PbPt5Ce (space group R-3) / r2SCAN / site magnetic moment (max.) 0.91 μ_B / magnetization 0.00 T / absolute value of the spin polarization at EF 0.0 %
PdNa2P2 (space group Cmcm) / HSE06 / theoretical minimum direct band gap 1.06 eV
Li4MgF6 (space group C2) / HSE06 / theoretical band gap 10.45 eV
WMoS2Se2 (space group Pm), -1.5% biaxial strain in the (001) plane / r2SCAN / hole effective mass (harmonic mean over directions) 0.871 m₀
PaNdN2Se (space group Pnnm) / r2SCAN / shear elastic modulus 63 GPa / E 160 GPa
PaKF6 (space group P-31c) / r2SCAN / D_calc 3.99 g/cm^3 / crystal binding energy relative to isolated atoms 5.40 eV per atom
β-GaS (space group P63/mmc), sheet, 2 layers / PBE+D3 / energy of cleavage 0.26 J/m^2
AuPd2CsS4 (space group C2/m) / r²SCAN+rVV10 / formation energy per atom -0.55 eV per atom
K6SiO4Br2 (space group F-43m) / r²SCAN+rVV10 / magnetization M 0.00 μ_B/atom
2H-SiC (space group P6_3mc), uniaxial ε_[0001] = +2.4%, ε⊥ = 0 / PBE0@PBE / theoretical smallest direct gap 5.873 eV; vs experimental value: unstrained SiC (3C, F-43m): smallest direct gap 6.0 eV (298 K)
NbO2Br (space group Ama2) / r²SCAN+D4 / D_calc 4.84 g/cm^3 / energy relative to competing phases -9 meV/atom
Bi2BaS4 (space group Cmc2_1) / PBE / volume per atom 28.1 A^3/atom
NiMg (space group P4/mmm) / r2SCAN / magnetization M 0.00 μ_B/atom
MgRhH2 (space group P4/mmm) / r²SCAN+rVV10 / current spin polarization (I_maj − I_min)/(I_maj + I_min) 0.0 % / vF (rms) 9.83 10⁵ m/s / minimum plasma frequency over all directions 3.49 eV / ρλ 13.0 10⁻¹⁶ Ω m² / resistivity times electron mean free path along the axis where the product is smallest 9.9 10⁻¹⁶ Ω m² / ρλ along the worst axis 34.0 10⁻¹⁶ Ω m²
BaNaBO3 (space group C2/m) / HSE06 / theoretical minimum direct band gap 5.48 eV / D_calc 4.47 g/cm^3
WVFeO7 (space group P-1) / r²SCAN+U / D_calc 3.79 g/cm^3
Ni2Be4N3 (space group P-3m1) / PBE / site magnetic moment (max.) 0.92 μ_B / magnetization 0.32 T / absolute value of the spin polarization at EF 10 % / magnetic energy difference ΔE = E_other − EFM (lowest-energy other order) 0.0 meV per magnetic atom
cubic perovskite CaCsBr3 / r²SCAN+rVV10 / D_calc 3.79 g/cm^3 / energy relative to competing phases -14 meV/atom / crystal binding energy relative to isolated atoms 3.74 eV per atom; vs experimental value: CaCsBr3 (Pm-3m): density 3.72 g/cm³ (Eu2+-doped)
MnNiS4 (space group P2_1/c) / r2SCAN / formation energy per atom -0.55 eV per atom
In3AgAs2Se2 (space group P-4m2) / r²SCAN with spin-orbit coupling / signed inversion gap at the r2SCAN level (positive if normal, negative if inverted) 0.08 eV
Mo2CH (space group P6_3/mmc) / LDA / TDDFT absorption depth at 30.4 nm 7.5 nm / TDDFT absorption depth at 58.4 nm 5.6 nm / TD-DFT reflectivity R at λ = 30.4 nm 2.55 % / TD-DFT reflectivity R at λ = 58.4 nm 38.6 %
Zn8BN (space group P3m1) / r2SCAN / width of the hyperbolic energy window 0.23 eV / CIE 1976 a,b chroma 9 / lightness in CIE L*a*b* colour space 83 / a* (+ red, − green) 2 / colour coordinate b* 9 / plasma energy (minimum over polarisation directions) 1.07 eV
BeOsGe (space group Fdd2) / r2SCAN / volume per atom 12.2 A^3/atom
FeS (space group C2) / r²SCAN+rVV10 / site magnetic moment (max.) 2.95 μ_B / magnetization 0.00 T / absolute value of the spin polarization at EF 0.0 %; vs experimental value: FeS (P-62c): ordered moment 3.21 μB (for Fe)
BaSb8 (space group P4/mmm) / r²SCAN+rVV10 / D_calc 6.47 g/cm^3 / energy relative to competing phases 143 meV/atom / crystal binding energy relative to isolated atoms 2.90 eV per atom / D(EF) 0.48 per eV per atom
Be3HgS2Se2 (space group P3m1) / PBEsol / Debye temperature from elastic constants 351.0 K
K2MgC2O6 (space group R-3m) / r2SCAN / volume per atom 12.0 A^3/atom
tetragonal LaOF / r2SCAN / formation energy per atom -4.16 eV per atom; vs experimental value: LaOF (R-3m): formation enthalpy -4.184 eV/atom (powder, 298 K, oxide melt drop solution calorimetry)
Cs2KAs (space group P63/mmc) / HSE06 / theoretical minimum direct band gap 0.87 eV
Na3TbICl5 (space group P3c1) / r²SCAN+rVV10 (remark: 4f moments left out) / magnetization M 0.00 μ_B/atom
Li3Br3Cl2O4 (space group P2) / r²SCAN+rVV10 / minimum optical phonon frequency at q = 0 34 cm^-1 / ω_max(Γ) with LO–TO splitting 857 cm^-1
ZrGeO4 (space group I4_1/a), uniaxial ε_[001] = +2.25%, ε⊥ = 0 / GLLB-SC / electron effective mass 0.85 m₀